Calculations on hexagonal TaTi2B6 (P6/mmm, No. 191) with DFT (r2SCAN) yield a principal EFG component Vzz at the Ti site of 1.66 ×10²¹ V/m², an asymmetry parameter of the electric field gradient at Ti of 0.00, an absolute value of the nuclear quadrupole coupling constant of titanium of 9.94 MHz, a highest-frequency Ti NQR line of 2.13 MHz, a principal EFG component Vzz at the Ta site of 11.2 ×10²¹ V/m² and an asymmetry parameter of the electric field gradient at Ta of 0.00. Calculations on Rh2CoNiAl4 (P4mm) with HSE12 yield a magnetic moment of 0.18 μB per atom. With DFT (LDA), we obtain for a 2D sheet of Po3Bi2 (two layers, parallel, Po over Po) a binding energy per unit area between the two layers of 0.212 J m⁻². Calculations on tetragonal InAu2SnSb2 (P-4m2, No. 115) with hybrid DFT (HSE06) yield a calculated energy band gap of 0.00 eV. Calculations on the (010) face of orthorhombic CoTiP (Pnma, No. 62) (3.5 Å film) with DFT (LDA) yield a calculated energy band gap of 0.00 eV. Calculations on tetragonal Ga3Rh4Ca2Ge (P-4m2, No. 115) with DFT (r2SCAN) yield a ρ × λ (worst axis) of 28.8 ×10⁻¹⁶ Ω m². With DFT (r2SCAN), we obtain for tetragonal CuPtNi2 (I-4m2, No. 119) a DOS at EF of 0.79 per eV per atom. Calculations on tetragonal Zn3MgTe4 (I-42m, No. 121) with DD-r2SCANH with spin-orbit coupling yield a calculated energy band gap of 2.53 eV. In experiments on Zn3MgTe4 (alloy, F-43m), the band gap is 2.4 eV (UV-vis-NIR transmittance).